Calculated properties

DFT-r2SCAN run on orthorhombic molybdenum diphosphide (Cmc21, #36) finished: real dielectric function ε_1(633 nm) = 20, ε″(633 nm) = 16
PET-OMat-S (machine-learned potential) run on Heusler ScCo2Sn, +3% biaxial strain parallel to (001) finished: volume = 15 A^3/atom; vs lab value: unstrained ScCo2Sn (Fm-3m): volume 14.81 Å³/atom (diffraction)
r2SCAN+rVV10 run on tetragonal NaGaTe2 (I4/mcm, #140) finished: tellurium 5p band centre (filled states only, valence band top at zero) = -2.05 eV
r2SCAN+rVV10 run on 2H epsilon-gallium selenide finished: slope of ω(P) for the highest-energy phonon = 4.6 cm-1/GPa, mode Grüneisen parameter γ(ω_max) = 0.39, lowest mode Grüneisen parameter γ_i, excluding modes below 50 cm-1 = -0.2, bulk modulus of elasticity = 26 GPa; vs lab value: bulk modulus 35.5 GPa (synchrotron X-ray diffraction in a diamond anvil cell)
DFT-HSE06 run on orthorhombic CsSmZnTe3 (Cmcm, #63) (remark: 4f levels left out) finished: theoretical smallest valence-to-conduction band separation at the same k-point = 2.13 eV, theoretical electronic band gap E_g with SOC included = 1.89 eV
DFT-r2SCAN run on monoclinic Ba2Cu2ZrS5 (C2/m, #12) finished: shortest Cu–S bond length = 2.30 Å, shortest Zr–S bond length = 2.58 Å, shortest Ba–S bond length = 3.05 Å
r2SCAN+rVV10 with HSE06 band edges run on hexagonal WMoSe4 (P-6m2, #187), Se-site vacancy (V_Se), at (x, y, z) = (0, 0, 0.37), Wyckoff 2g finished: (-/0) defect level above the top of the valence band = 0.93 eV, (-/0) defect level below the bottom of the conduction band = 0.49 eV
HSE06 + spin-orbit coupling run on gunningite (ZnSO4·H2O), electrons in the conduction band finished: peak thermoelectric power factor per relaxation time at 300 K = 2.9 ×10¹⁰ W/(m K² s), peak thermoelectric power factor per relaxation time at 600 K = 8.2 ×10¹⁰ W/(m K² s), peak thermoelectric power factor per relaxation time at 900 K = 15 ×10¹⁰ W/(m K² s)
r2SCAN + spin-orbit coupling run on orthorhombic LaAc2P3 (Immm, #71) finished: depth of the split-off band below the valence-band maximum = 0.19 eV, valence-band spin-splitting energy = 0.00 meV, valence-band linear Rashba/Dresselhaus spin-splitting coefficient = 0.00 eV Å, energy separation of the spin-split conduction bands = 0.00 meV, conduction-band spin-splitting coefficient α = 0.00 eV Å
DFT-r2SCAN run on monoclinic Th2OsInPb (P21/m, #11) finished: electric field gradient V_zz at In = -14.8 ×10²¹ V/m², electric field gradient asymmetry η at the indium nucleus = 0.01, absolute value of the nuclear quadrupole coupling constant of indium = 275 MHz, In NQR frequency ν_NQR (highest line) = 45.9 MHz, electric field gradient V_zz at Pb = -47.1 ×10²¹ V/m², electric field gradient asymmetry η at the lead nucleus = 0.88
r2SCAN+rVV10 with HSE06 band edges run on orthorhombic PtF4(010)/triclinic CaGe2O5(010) heterojunction finished: valence band discontinuity ΔE_v (positive if higher in PtF4) = -0.33 eV, conduction band discontinuity ΔE_c (positive if higher in PtF4) = -1.70 eV
DFT-r2SCAN run on monoclinic MnV2Te4 (C2/m, #12) finished: bulk modulus B = 53 GPa
DD-RSH-CAM run on rhombohedral CaSi(BO3)2 (R-3, #148), antisite Si on the B sublattice (Si_B) finished: (-/+) defect level above the top of the valence band = 7.41 eV, (-/+) defect level below the bottom of the conduction band = 2.85 eV
DFT-PBEsol run on rhombohedral InGaP2(11-20) surface (R-3m, #166), d_slab = 4.0 Å finished: E_vac − E_CBM = 4.3 eV
PET-OMAD-S (machine-learned potential) run on IrPd (P-6m2) finished: enthalpy of formation = 0.2 eV atom⁻¹
r2SCAN+rVV10 run on tetragonal Rb5Br4F (I4, #79) finished: E_above_hull = 46 meV per atom, E_coh = 3.22 eV atom⁻¹, density = 3.49 g/cc